GGA-PBE run on rhombohedral sodium indate [R-3m] finished: a-axis lattice constant = 3.283 angstrom, unit-cell edge length c = 16.608 angstrom; vs experimental value: a = 3.235 Å (rhombohedral delafossite, hexagonal setting)
r²SCAN run on monoclinic copper germanium sulphide, +1% (010) biaxial strain finished: a-axis lattice constant = 6.487 angstrom, b = 11.13 angstrom, unit-cell edge length c = 6.508 angstrom, calculated density = 4.424 g/cm^3, average nearest-neighbor distance = 2.255 angstrom, min. S–1NN distance = 2.215 angstrom; vs experimental value: Cu2GeS3 (Cc): a = 5.3 Å (on the paper's own axes); unstrained Cu2GeS3 (Cc): density = 4.36 g/cm³
HSE06 run on trigonal LuBaO6I [P312], +2% (0001) biaxial strain finished: a-axis lattice constant = 5.663 angstrom, unit-cell edge length c = 5.471 angstrom, calculated density = 5.850 g/cm^3, average nearest-neighbor distance = 2.021 angstrom, min. O–1NN distance = 1.886 angstrom, first-shell O bond distance (max.) = 1.886 angstrom
HSE06+D3 run on 2H-SnS2 [P-3m1] finished: a-axis lattice constant = 3.629 angstrom, unit-cell edge length c = 5.729 angstrom; vs experimental value: a = 3.649, c = 5.902 Å (CdI2 type, single crystal, X-ray diffraction)
GGA-PBEsol run on La-Bi compound La3Bi7, (010) slab, approximately 13 Å thick finished: a-axis lattice constant = 4.814 angstrom, b = 4.845 angstrom, average nearest-neighbor distance = 3.361 angstrom, thickness between the outermost atoms = 10.46 angstrom
r²SCAN+D3 run on orthorhombic thallium titanyl phosphate [Pna2_1] (remark: D3 may have made this false) finished: a-axis lattice constant = 12.956 angstrom, b = 6.500 angstrom, unit-cell edge length c = 10.528 angstrom; vs experimental value: a = 12.906, b = 6.468, c = 10.519 Å (293 K, diffraction, on the paper's own axes)
revPBE+D3 run on rock-salt TaC [Fm-3m] finished: a-axis lattice constant = 4.431 angstrom; vs experimental value: a = 4.456 Å
revPBE+D3 run on TmPO4 [I41/amd] finished: a-axis lattice constant = 6.825 angstrom, unit-cell edge length c = 5.988 angstrom; vs experimental value: a = 6.829, c = 5.98 Å (xenotime)